Task: estimate the DFT (r2SCAN) result for ordered Sn₀.₅Si₀.₅F₃ (C2/c).
Answer: mean Bader basin volume (Sn) 20.0 Å³, mean Bader basin volume (Si) 2.3 Å³ and mean Bader basin volume (F) 13.3 Å³

Task: estimate the PET-MAD-S 1.6 (machine-learned potential) result for the indium phosphide InP (+0.8% uniaxial strain parallel to [110]).
Answer: volume 25.8 Å³ per atom
Experimentally, unstrained InP (F-43m) has a volume of 25.03 Å³/atom (diffraction).

Task: estimate the MGGAC result for a (100)-oriented surface of cesium sodium mercury telluride CsNaHgTe₂ (I-4m2) (4.8 Å thick).
Answer: surface electron affinity 2.55 eV

Q: What does hybrid DFT (HSE06) give for a (001)-oriented surface of indium gallium telluride InGaTe₃ (P2₁/c) (22.1 Å thick)?
A: The mean distance to the nearest neighbour is 2.641 Å, the distance between the film's outermost nuclei is 21.40 Å and the shortest distance between two atoms is 2.502 Å.

Task: estimate the r2SCAN+rVV10 shifted to the HSE06 gap result for the barium gallium arsenide Ba₃GaAs₃ (Pnma).
Answer: refractive index at 589 nm (along a) 3.60, refractive index at 589 nm (along b) 3.57 and refractive index at 589 nm (along c) 3.95

Task: estimate the r2SCAN+rVV10 result for Sn₆GeF₁₆ (C2/c).
Answer: formation energy -2.52 eV per atom

Task: estimate the r2SCAN+U+rVV10 result for the potassium thallium vanadium chloride KTl₃V₂Cl₉ (C2/m).
Answer: volume 27.8 Å³ per atom

Task: estimate the hybrid DFT (HSE06) result for the strontium copper selenide SrCu₂Se₂ (P-3m1).
Answer: calculated least direct gap 1.66 eV and calculated band gap with spin-orbit coupling 1.61 eV

Task: estimate the DFT (r2SCAN) result for a (010)-oriented surface of palladium gold mercury antimonide Pd₅Au₂Hg₂Sb (Cmmm).
Answer: work function 4.48 eV

Task: estimate the hybrid DFT (HSE06) result for NaOsCl6 (R-3).
Answer: calculated band gap 2.06 eV

Q: What does DFT (r2SCAN) give for Hf₂CoNiSi₂Ge₂ (Pm)?
A: The density of states within about 0.4 eV of the Fermi level is 0.386 states/eV per atom and the energy of mixing from Hf2CoNiSi4 and Hf2CoNiGe4 in the Pm structure is 12.56 meV/atom.

Task: estimate the rev-vdW-DF2 result for Se₃Te₂ (Cc) (+1.2% equibiaxial strain in (001)).
Answer: hole mass (harmonic mean over directions) 0.825 m_e, energy relative to the unstrained cell 0.210 meV/atom and mean in-plane stress, positive in tension 0.128 GPa

Task: estimate the DFT (r2SCAN) result for Ti4Ru3Zn (Pmmm).
Answer: reflectance (450 nm) 57 %, reflectance (550 nm) 55 %, reflectance (633 nm) 57 % and reflectance (650 nm) 57 %

Task: estimate the DD-r2SCANH result for vacancy-ordered double perovskite Rb₂TeBr₆ (Fm-3m).
Answer: calculated smallest direct gap 3.795 eV

Task: estimate the r2SCAN+rVV10 result for Li2SrPbSb2 (P-3m1).
Answer: electron density of states mass 0.57 m_e, effective density of conduction states at 300 K 1.1e+19 per cm³, distance to the next conduction band 1.27 eV, hole mass 0.29 m_e, hole density of states mass 1.4 m_e and effective density of valence states at 300 K 4.4e+19 per cm³

Task: estimate the BLYP result for sigma-phase Ta₂Al.
Answer: volume 17.7 Å³ per atom

Q: What does r2SCAN+SOC give for the manganese cobalt carbide MnCoC (P2₁/c)?
A: The spin magnetisation is 1.42 T.

Q: What does r2SCAN+rVV10 give for the lanthanum phosphide La₃P₂ (P-3m1)?
A: The permittivity at 633 nm (ε1) is 3.9 and the permittivity at 633 nm (ε2) is 3.6.

Q: What does DFT (r2SCAN) give for a (111)-oriented surface of titanium tantalum nitride TiTa₃N₄ (Pm-3m) (top layer 4 N, then TiTa₃)?
A: The work function is 5.44 eV.

Task: estimate the DFT (r2SCAN) result for the iron silicide Fe₃Si (I4/mmm).
Answer: formation energy -0.20 eV per atom
As measured, Fe3Si (Fm-3m) has a formation enthalpy of -93.8 kJ/mol (298 K).

Q: What does hybrid DFT (HSE06) give for the Ba-Ti pair (Ba_Hf–Ti_Hf) in monoclinic HfO₂ (P2₁/c) (remark: the host may rearrange around Ba_Hf–Ti_Hf(0); the host may rearrange around Ba_Hf(0))?
A: The binding energy (positive if they attract) (Ba_Hf(0) + Ti_Hf(0) → Ba_Hf–Ti_Hf(0)) is 1.06 eV.

Q: What does DFT (r2SCAN) give for ZrFe4P2 (P42/mnm)?
A: The resistivity times mean free path along worst axis is 19.1 ×10⁻¹⁶ Ω m² and the spin polarisation of current is 23 %.

Task: estimate the DFT (r2SCAN) result for the gallium oxide Ga₂O₃ (Cmc2₁).
Answer: field gradient Vzz (Ga) -8.91 ×10²¹ V/m², field gradient's asymmetry (Ga) 0.26, quadrupole coupling size (Ga) 36.8 MHz and highest NQR line (Ga) 18.6 MHz
Measurements on Ga2O3 (C2/m) find a quadrupole coupling of 17.4 MHz (for Ga, for ⁶⁹Ga at the four-coordinate site, the larger coupling, by solid-state NMR, on a powder).

Q: What does r2SCAN+rVV10 give for a (141)-oriented surface of potassium indium antimonide K₃InSb₂ (Ibam)?
A: The surface energy is 0.33 J/m².